Simulation summary

SevenNet-l3i5 (machine-learned potential) gives AsCr$_{2}$Te$_{6}$ (space group P-31m) (remark: doubtful: it relaxed to a cell whose proportions differ from the given one's by over 8%) a formation enthalpy of -0.17 eV/atom. r2SCAN meta-GGA gives FeMn$_{3}$Rh$_{12}$ (space group P4/mmm) a 3d-projected local density of states at the Fermi level per eV per manganese atom of 0.49, a 3d-projected local density of states at the Fermi level per eV per iron atom of 0.35 and a 4d-projected local density of states at the Fermi level per eV per rhodium atom of 1.00. r2SCAN + spin-orbit coupling gives Nb$_{2}$O$_{3}$ (space group C2/c) (remark: The undoped crystal's own electrons and holes change the coefficient by 10 μV/K or more up to 10²¹ per cm³ at 300 K, up to 10²¹ at 600 K and up to 10²¹ at 900 K, and the second set's often at heavier doping and lower temperature too. Those values, of which some even have their sign reversed, hang on the overlap, and on giving electrons and holes the same relaxation time. r2SCAN can close a real gap. HSE06 gives these bands no gap) an intrinsic σ/τ at 300 K of 75 ×10¹⁸ per Ω m s, an intrinsic σ/τ at 600 K of 75 ×10¹⁸ per Ω m s and an intrinsic σ/τ at 900 K of 76 ×10¹⁸ per Ω m s. HSE06 hybrid DFT predicts that BiO$_{4}$Zr (space group P-1) has a magnetic moment per atom of 0.00 μB/atom. DFT (PBEsol) gives AgCuZnGeSe4 (space group I-4) a G$_{Hill}$ of 22.95 GPa, a Young's modulus (Voigt–Reuss–Hill average) of 61.56 GPa, a c$_{11}$ of 83.48 GPa, a c$_{12}$ of 54.34 GPa, a c$_{13}$ of 55.25 GPa and a c$_{33}$ of 84.18 GPa. r2SCAN+rVV10 shifted to the HSE06 gap gives Br$_{4}$Cl$_{3}$Cs$_{3}$Sn$_{2}$ (space group Immm) an index of refraction along a at a wavelength of 589 nm of 2.23, a refractive index for 589 nm light polarised parallel to the b-axis of 2.75 and a n$_{c}$(589 nm) of 2.17. r2SCAN meta-GGA predicts that ZrAgSi (space group P-6m2) has a 4d-projected local density of states at the Fermi level per eV per zirconium atom of 1.13, a 4d-projected local density of states at the Fermi level per eV per silver atom of 0.12 and a 3p-projected local density of states at the Fermi level per eV per silicon atom of 0.18. r2SCAN+rVV10 predicts that Rb$_{2}$(C$_{6}$HO$_{4}$Cl$_{2}$)$_{2}$(C$_{6}$H$_{2}$O$_{4}$Cl$_{2}$)·6H$_{2}$O (space group P-1) has a rigidity modulus of 11.1 GPa, a Young's modulus of 28.5 GPa, a Poisson's coefficient ν of 0.29, a mass per unit volume of 2.22 g/cc, a bulk modulus (K) of 20.8 GPa and a universal anisotropy index A^U of 2.7. DFT-LDA gives HfZn$_{3}$ (space group P4/mmm) a calculated VBM–CBM gap of 0.00 eV. r2SCAN meta-GGA gives AuGe$_{4}$Ni$_{2}$ (space group R-3m) a number of 4p electrons per germanium atom in filled states of 2.7 and a germanium 4p band centre (filled states only, Fermi level at zero) of -4.15 eV. DFT (PBEsol) gives B$_{2}$CdGeO$_{6}$ (space group R-3) a bulk modulus B of 159 GPa. r2SCAN with HSE06 band edges predicts that a boron vacancy in B$_{2}$O$_{3}$-II (growth conditions giving the lowest defect formation energy) has a ΔE$_{f}$(q = +3) with the Fermi energy at the VBM of 3.96 eV, a ΔE$_{f}$(q = +2) with the Fermi energy at the VBM of 3.56 eV, a ΔE$_{f}$(q = +1) with the Fermi energy at the VBM of 4.45 eV, a ΔE$_{f}$(q = 0) with the Fermi energy at the VBM of 6.00 eV, a ΔE$_{f}$(q = -1) with the Fermi energy at the VBM of 8.10 eV and a ΔE$_{f}$(q = -2) with the Fermi energy at the VBM of 10.70 eV. PET-OMAD-S (machine-learned potential) gives Ag$_{2}$BeS$_{4}$Ti (space group I-42m) (remark: without LO-TO splitting) a highest Γ-point phonon frequency of 481 1/cm. r2SCAN meta-GGA gives La5Ge4 (space group Pnma) a 5d-projected local density of states at the Fermi level per eV per lanthanum atom of 0.42, a 4f-projected local density of states at the Fermi level per eV per lanthanum atom of 0.029, a 4s-projected local density of states at the Fermi level per eV per germanium atom of 0.006 and a 4p-projected local density of states at the Fermi level per eV per germanium atom of 0.069. HISS gives the (101) Ag$_{4}$Ca$_{5}$Pd surface (space group P4/mmm) (14.1 Å thick film) a calculated VBM–CBM gap of 0.00 eV. r2SCAN+rVV10 gives S$_{2}$Sb$_{2}$Te (space group R-3m) a rigidity modulus of 20.2 GPa, a Young's modulus of 50.8 GPa, a Poisson's coefficient ν of 0.26, a mass per unit volume of 5.36 g/cc, a bulk modulus (K) of 30.8 GPa and a universal anisotropy index A^U of 1.3. r2SCAN meta-GGA predicts that BaBeN$_{3}$U (space group P2$_{1}$/m) has an E_above_hull of 14 meV per atom, an atomisation energy per atom of 5.65 eV/atom, a mass per unit volume of 7.52 g/cc and a ΔE$_{f}$ with SOC of -1.395 eV/atom. MS0 predicts that Se substituting for S (next to 2 Cr, 1 Ga and 1 Ti) in Ti2Cr2GaS8 (space group Imm2) (1 in 16) (remark: doubtful: it includes the strain energy of another functional's geometry) has a ΔE$_{sub}$ of 0.38 eV. r2SCAN-L predicts that Al$_{2}$CaO$_{4}$ (space group P2$_{1}$/m) (+1.2% strain applied along the [100] axis) has an average volume per atom of 10.4 Å3/atom. Measurements on unstrained Al2CaO4 (P21/c) find a volume of 12.76 Å³/atom (diffraction). r2SCAN meta-GGA predicts that BaCaCuSr$_{2}$ (space group P4/mmm) has a number of interstitial electrons per formula unit of 0.21. r2SCAN + spin-orbit coupling gives CuS$_{8}$Sc$_{5}$ (space group F-43m) (remark: The undoped crystal's own electrons and holes change the coefficient by 10 μV/K or more up to 10¹⁸ per cm³ at 900 K, and the second set's often at heavier doping and lower temperature too. Those values hang on the gap, and on giving electrons and holes the same relaxation time. r2SCAN usually makes a gap too narrow. HSE06 gives these bands a gap of 2.09 eV) an intrinsic Seebeck coefficient at 600 K with DOS scattering of -1008 μV/K and an intrinsic Seebeck coefficient at 900 K with DOS scattering of -695 μV/K. r2SCAN+rVV10 shifted to the HSE06 gap gives S$_{4}$SnZr (space group Pmn2$_{1}$) a long-wavelength limit of the optical refractive index n$_{∞}$ of 2.83, a clamped-ion dielectric permittivity ε(∞) of 7.98, an index of refraction n for 589 nm light of 3.33, a double refraction at long wavelengths of 0.398, an optical anisotropy Δn (589 nm) of 0.771 and a direct absorption onset at α = 1 μm⁻¹ of 1.73 eV. r2SCAN with HSE06 band edges predicts that a magnesium dopant on a gallium site in ordered Ga$_{0.75}$Al$_{0.25}$N (space group P-43m) (growth conditions giving the lowest defect formation energy) (remark: further charges may be stable) has a defect formation energy E^f for a mid-gap Fermi level of 0.97 eV. derived from AMSET without the carriers' screening of phonons (r2SCAN's bands fitted to HSE06's, with spin-orbit coupling), and from the phonons' Boltzmann equation (r2SCAN+rVV10) gives InGaAsP (space group R3m) a maximum p-type thermoelectric figure of merit at 600 K (κ$_{L}$ scaled from 300 K) of 0.107.